{"formula": "Sr2ZrVS6", "sg": "P-3m1", "case": "at 4.5 GPa", "xc": "GGA-PBEsol", "mean atomic volume [Å³ per atom]": 19.9}
{"formula": "cubic CaNi", "sg": "Pm-3m", "xc": "r²SCAN", "mean atomic volume [Å³ per atom]": 19.8}
{"formula": "monoclinic FeAsO4", "sg": "Pc", "xc": "GGA-PBE", "mean atomic volume [Å³ per atom]": 18.6, "measured": "FeAsO4 (P21/c): volume = 12.36 Å³/atom (diffraction)"}
{"formula": "B2 MgY", "case": "+2.4% [110] uniaxial strain", "xc": "AM05", "mean atomic volume [Å³ per atom]": 27.1, "measured": "unstrained MgY (Pm-3m): volume = 27.65 Å³/atom (diffraction)"}
{"formula": "tetragonal YCo2B2", "sg": "I4/mmm", "xc": "PET-OMAD-S (machine-learned potential)", "mean atomic volume [Å³ per atom]": 11.4, "measured": "volume = 11.84 Å³/atom (diffraction)"}
{"formula": "monoclinic NaFeF3", "sg": "Cc", "xc": "r2SCAN+U", "mean atomic volume [Å³ per atom]": 12.5, "measured": "NaFeF3 (Cmcm): volume = 11.95 Å³/atom (300 K, diffraction)"}
{"formula": "B1 CaS", "case": "+1.6% (001) biaxial strain", "xc": "MACE-MPA-0 (machine-learned potential)", "mean atomic volume [Å³ per atom]": 24.0, "measured": "unstrained CaS (Fm-3m): volume = 23.03 Å³/atom (diffraction)"}
{"formula": "AsOCl3", "sg": "P21/m", "xc": "rev-vdW-DF2", "mean atomic volume [Å³ per atom]": 29.7}
{"formula": "cubic Hf2TcAl", "sg": "Fm-3m", "xc": "r²SCAN", "mean atomic volume [Å³ per atom]": 18.0}
{"formula": "simple cubic P", "xc": "optB86b-vdW", "mean atomic volume [Å³ per atom]": 14.7, "measured": "P (Cmce): volume = 19.03 Å³/atom (293 K, diffraction)"}
{"formula": "hexagonal Na2Ca3Bi3", "sg": "P6_3/mcm", "xc": "GGA-PBE", "mean atomic volume [Å³ per atom]": 33.1}
{"formula": "rhombohedral LiNi2B", "sg": "R-3m", "xc": "r²SCAN", "mean atomic volume [Å³ per atom]": 10.1}
{"formula": "La3Ni2Si2B12", "sg": "I4/mmm", "xc": "r²SCAN", "mean atomic volume [Å³ per atom]": 11.7}
{"formula": "monoclinic Ba2AlSi3", "sg": "Cm", "xc": "optB86b-vdW", "mean atomic volume [Å³ per atom]": 25.9}
{"formula": "hexagonal Mn3Fe3BP2", "sg": "P-62m", "xc": "GGA-PBE", "mean atomic volume [Å³ per atom]": 10.7}
{"formula": "monoclinic BaPt2O4", "sg": "C2/m", "xc": "r2SCAN+rVV10", "mean atomic volume [Å³ per atom]": 15.8}
{"formula": "tetragonal LiBePO4", "sg": "I-4", "xc": "HSE", "mean atomic volume [Å³ per atom]": 9.9}
{"formula": "cubic Zr4CN3", "sg": "Pm-3m", "xc": "GGA-PBE", "mean atomic volume [Å³ per atom]": 12.4}
{"formula": "cubic Au2S", "sg": "Pn-3m", "case": "+1% (001) biaxial strain", "xc": "GGA-PBEsol", "mean atomic volume [Å³ per atom]": 23.9, "measured": "unstrained Au2S (Pn-3m): volume = 21.09 Å³/atom (diffraction)"}
{"formula": "orthorhombic K2MnP2", "sg": "Ibam", "xc": "r²SCAN", "mean atomic volume [Å³ per atom]": 27.7}
{"formula": "tetragonal Li2PtH4", "sg": "I4/mmm", "xc": "r2SCAN+rVV10", "mean atomic volume [Å³ per atom]": 9.2}
{"formula": "orthorhombic CsHgSbS3", "sg": "Cmc2_1", "xc": "DFT-LDA", "mean atomic volume [Å³ per atom]": 27.4}
{"formula": "rhombohedral ordered In0.5Al0.5N", "sg": "R3m", "xc": "PET-OMat-S (machine-learned potential)", "mean atomic volume [Å³ per atom]": 13.2}
{"formula": "tetragonal ordered Sc0.5Al0.5N", "sg": "P-4m2", "xc": "DFT-LDA", "mean atomic volume [Å³ per atom]": 11.9}